What is the electron affinity of U? It is 0.31 eV.